First-principles data

1. ZrCu2SeS2 [C2/m, #12]: r²SCAN formation energy -0.98 eV/atom
2. Ru3PaH [Pm-3m, #221]: r²SCAN formation energy -0.38 eV/atom
3. Ti5S4 [I4/m]: vdW-DF3-opt1 formation energy -1.47 eV/atom
4. Zn2Pt3Ta [P4/mmm, #123]: r²SCAN formation energy -0.66 eV/atom
5. Al4Mo2Y [I4/mmm, #139]: mBEEF formation energy -0.41 eV/atom
6. V6SrO11 [Cc, #9]: r2SCAN+U formation energy -2.64 eV/atom
7. Al3Zn3Hf2 [Pmmm, #47]: revTPSS (remark: doubtful: it includes the strain energy of another functional's geometry) formation energy -0.38 eV/atom [experimental value: Al3Zn3Hf2 (alloy, Pm-3m): formation enthalpy -360.8 kJ/mol, or -0.4674 eV/atom (300 K, direct drop calorimetry)]
8. PaKSb2 [R-3m, #166]: r2SCAN+rVV10 formation energy -0.60 eV/atom
9. Zr3SnSTe7 [P3m1, #156]: SCAN+rVV10 formation energy -0.83 eV/atom
10. Cd2Mg4S5O [Cm]: HSE06 (remark: doubtful: it includes the strain energy of another functional's geometry) formation energy -1.39 eV/atom
11. AgPS2 [R-3, #148]: r²SCAN formation energy -0.18 eV/atom
12. V2Ti2GeSi [P4mm, #99]: r²SCAN formation energy -0.68 eV/atom